Simulation summary

| Formula | Space group | Case | Theory | Volume [Å^3/atom] | expt. |
|---|---|---|---|---|---|
| Li<sub>2</sub>FeSiO<sub>4</sub> | P-42c | - | r2SCAN+U | 10.1 | Li2FeSiO4 (Pmn21): volume = 10.44 Å³/atom (diffraction) |
| Ba | Im-3m | - | RPBE | 58.6 | volume = 62.50 Å³/atom (5 K, diffraction) |
| MoClF2 | Cc | - | r2SCAN+U | 16.9 | - |
| Ba<sub>14</sub>Tm<sub>5</sub>TaO<sub>24</sub> | R-3 | - | DFT-HSE06 | 17.9 | - |
| Cu | Fm-3m | - | DFT-PBEsol | 11.3 | volume = 11.81 Å³/atom (diffraction) |
| HfPtSi | F-43m | +0.75% (111) biaxial strain | DFT-PBEsol | 18.6 | unstrained HfPtSi (Pnma): volume = 15.91 Å³/atom (diffraction) |
| KAu | Pm-3m | - | DFT-r2SCAN | 30.2 | - |
| CaTi2O4-type MgCr<sub>2</sub>O<sub>4</sub> | - | - | r2SCAN+U | 9.4 | MgCr2O4 (Fd-3m): volume = 10.33 Å³/atom (diffraction) |
| TaS2Br2 | P-1 | - | HSE06+D3 | 23.1 | - |
| HgAlGaS<sub>4</sub> | I-4 | - | DFT (LDA) | 21.3 | - |
| sphalerite (ZnS) | - | pressure: 7.5 GPa | DFT-PBE | 18.5 | ZnS (F-43m) at ambient pressure: volume = 19.09 Å³/atom (diffraction) |
| Rb<sub>2</sub>PdBr<sub>5</sub> | P4/mmm | - | r2SCAN+rVV10 | 34.0 | - |
| CaCu<sub>2</sub>Zn<sub>3</sub> | P6/mmm | - | DFT-r2SCAN | 16.1 | - |
| CaKrCl<sub>2</sub> | R-3m | - | r2SCAN+rVV10 | 32.0 | - |
| AgInS<sub>2</sub> | R-3m | - | DFT-r2SCAN | 20.0 | volume = 19.76 Å³/atom (diffraction) |
| 2H-TaSe2 | P63/mmc | - | rev-vdW-DF2 | 22.3 | volume = 21.58 Å³/atom (diffraction) |
| BiCl | C2/m | - | r2SCAN+D4 | 32.0 | - |
| CaZnF4 | I41/a | - | DFT-r2SCAN | 12.7 | volume = 13.00 Å³/atom (diffraction) |
| K<sub>2</sub>AlTaS<sub>5</sub> | P-1 | - | r2SCAN+rVV10 | 25.9 | - |
| Li<sub>6</sub>PN | R-3m | - | r2SCAN+rVV10 | 11.7 | - |
| B2 TiRu | Pm-3m | - | DFT-PBE | 14.7 | volume = 14.42 Å³/atom (diffraction) |
| Ba<sub>3</sub>La<sub>2</sub>Al<sub>2</sub>O<sub>8</sub>(O<sub>2</sub>) | I4/mmm | - | DFT-r2SCAN | 14.2 | - |
| Cs2CuAuSe6 | C2 | - | r2SCAN+rVV10 | 29.8 | - |
| GaBPSb | P3m1 | +3% biaxial strain in the (0001) plane | DFT-PBEsol | 20.0 | - |